Calculated properties

Crystal  Symmetry  Case  Functional  Remark  Result  measured
Fe₂Ho₅C₇  Cmmm, No. 65  -  GGA-PBE  -  unit cell dimension a 7.677 Å; cell parameter along the b axis 14.11 Å; c lattice constant 3.471 Å  -
LiVO₄H₂  P1, No. 1  -  r²SCAN+rVV10  -  computed Eg 3.80 eV  -
LuBaO₆I  P312, No. 149  -  r²SCAN+D4  -  lowest optical phonon frequency at Γ (imaginary shown as negative) 64.64 1/cm; mean electronic dielectric constant ε∞ 3.196; polarization-averaged long-wavelength refractive index 1.788; linear birefringence (e-ray index minus o-ray index) -0.129  -
Mg2(PO4)(OH)  Pnma  -  r²SCAN  -  mean atoms-in-molecules (AIM) basin volume for Mg 4.8 Å³; mean atoms-in-molecules (AIM) basin volume for H 2.7 Å³; mean atoms-in-molecules (AIM) basin volume for P 2.7 Å³; mean atoms-in-molecules (AIM) basin volume for O 15.7 Å³  -
Nb3Mo4Cu  I4/mmm  -  HSE  -  volume per atom 15.9 Å^3/atom  -
LaIr2B2C  I4/mmm  -  r²SCAN  -  volume per atom 13.1 Å^3/atom  -
Zn₂Ir₂BaB  P4/mmm, No. 123  -  r²SCAN  -  G 76.6 GPa; modulus of elasticity in tension 185 GPa; Poisson's ratio 0.21; crystallographic density Dx 10.4 g/cm^3; bulk modulus 92.2 GPa; universal anisotropy factor AU 0.83  -
Au₁₂Pd₃Mn  P4/mmm, No. 123  -  r²SCAN  -  magnitude of the Mn spin magnetic moment with spin-orbit coupling 4.36 μ_B  -
AgPrAs₂  Pnma, No. 62  -  r²SCAN  -  bulk modulus B0 80 GPa  -
RuZnSr₂O₆(001) slab  C2/m, No. 12  outermost layer Zn, subsurface O  r²SCAN  -  E_vac − EF 3.97 eV  -
Ga₂Fe₃Mn₄  P1̄, No. 2  -  r²SCAN  -  relative change in magnetic moment per unit volumetric strain, (dM/M)/(dV/V) 0.74; bulk modulus 104 GPa  -
AlCo₅Y₅  Cmcm, No. 63  -  r²SCAN  -  shortest Co–Co bond length 2.24 Å; shortest Co–Al distance 2.52 Å; shortest Y–Co distance 2.87 Å  -
Ni₀.₂₅₄Rh₀.₇₄₆  Fm3̄m, No. 225  random alloy  r²SCAN  -  ΔEf 0.04 eV atom⁻¹  -
Fe₂UB₆  Immm, No. 71  neutral iron vacancy (V(Fe)), 27-atom supercell, referenced to the pure elements  r²SCAN  doubtful: it includes the strain energy of another functional's geometry  E_f 2.16 eV  -
C₂₄H₂₃NO₅S  P1, No. 1  -  HSE  -  computed Eg 2.99 eV  -
Co₄Fe₅Ge(100) slab  C2/m, No. 12  -  r²SCAN  -  surface formation energy 2.28 J m-2  -
Cd₃MgS₂Se₂  Fmm2, No. 42  -  r²SCAN  -  electron band mass 0.17 m_e  -
Ti6GaP2  P-62m  -  r²SCAN  -  density of electronic states at εF 0.36 per eV per atom  -
Ba2SrPbS4  P2/m  -  r²SCAN  -  mean bond length between the S site and its 6 nearest neighbours 3.110 Å  -
GaCuCoTi  F4̄3m, No. 216  -  r²SCAN  -  free-carrier plasma frequency 2.00 eV; Fermi-surface rms average of vF 2.36 ×10⁵ m/s; product of electrical resistivity ρ and carrier mean free path λ 31.7 ×10⁻¹⁶ Ω m²  -
ScSr₂PO₆  Fm3̄m, No. 225  -  GGA-PBEsol  -  computed smallest valence-to-conduction band gap at the same k-point 3.853 eV  -
bismuth scandium oxide  Pnma, No. 62  holes  r²SCAN+SOC  -  Seebeck coefficient at 300 K and a carrier concentration of 1e+18 cm⁻³ 705 uV/K; Seebeck coefficient at 300 K and a carrier concentration of 1e+19 cm⁻³ 507 uV/K; Seebeck coefficient at 300 K and a carrier concentration of 1e+20 cm⁻³ 310 uV/K; Seebeck coefficient at 300 K and a carrier concentration of 1e+21 cm⁻³ 125 uV/K  -
NaCl-type magnesium telluride  -  temperature: 600, bands: hse06, carriers: electrons, doping: 19  strained cells' stresses (r²SCAN+rVV10)  -  longitudinal elastic constant supplied to AMSET 99 GPa  -
ZnNaF₄  P2₁/c, No. 14  -  r²SCAN  -  Zn NQCC (absolute value) 11.9 MHz; highest-frequency Zn NQR line 3.53 MHz  -
Cu₄BaAs₂  R3̄m, No. 166  -1.6% (0001) biaxial strain  HSE  -  computed Eg 0.00 eV  -
calcium tantalum oxynitride  Pna2₁, No. 33  -  HSE  -  computed smallest direct gap 3.11 eV  CaTaO2N (alloy, Pnma): band gap = 2.44 eV
Au₆Pd  R3̄m, No. 166  -  r²SCAN  -  volume per atom 17.2 Å^3/atom  -
ScLiCs₂I₆  P3̄m1, No. 164  electrons  HSE06+SOC  -  maximum power factor divided by relaxation time at 300 K 5.9 ×10¹⁰ W/(m K² s); maximum power factor divided by relaxation time at 600 K 11 ×10¹⁰ W/(m K² s); maximum power factor divided by relaxation time at 900 K 13 ×10¹⁰ W/(m K² s)  -
Y2SeF4  R-3m  -  r²SCAN  -  E above hull 22 meV per atom; crystal binding energy relative to isolated atoms 5.96 eV atom⁻¹; crystallographic density Dx 5.52 g/cm^3  -
Mn2Ge  P63/mmc  -  HSE12  doubtful  lowest optical phonon frequency at Γ (imaginary shown as negative) 71.45 1/cm  -
Ga₂Pd₂SrBa  P3̄m1, No. 164  -  r²SCAN  -  mean atoms-in-molecules (AIM) basin volume for Ba 28.5 Å³; mean atoms-in-molecules (AIM) basin volume for Sr 19.9 Å³; mean atoms-in-molecules (AIM) basin volume for Pd 29.8 Å³; mean atoms-in-molecules (AIM) basin volume for Ga 23.5 Å³  -
Ga₃ScN₄  Cm, No. 8  -  DD-RSH-CAM with spin-orbit coupling  -  computed Eg 3.72 eV  -